Formula, Symmetry, Functional, Result, measured
pilsenite (Bi₄Te₃), -, rev-vdW-DF2, density 8.34 g/cm³; states at Fermi level 0.05 per eV per atom, density = 8.45 g/cm³ (pilsenite)
PdTeS, P3m1, r2SCAN+rVV10, density 7.23 g/cm³; cohesive energy 3.63 eV/atom; states at Fermi level 0.382 per eV per atom, -
NaYS2, R-3m, PBEsol, density 3.312 g/cm³; mean distance to the nearest neighbour 2.765 Å; lattice constant a 3.934 Å; lattice constant c 19.75 Å; mean distance from the Y site to its 6 nearest neighbours 2.722 Å, a = 3.96 Å (X-ray diffraction)
zinc silicon nitride (ZnSiN₂), P3m1, PET-OMAD-S (machine-learned potential), lowest optical phonon at the zone centre (negative if imaginary) 172.5 cm⁻¹, -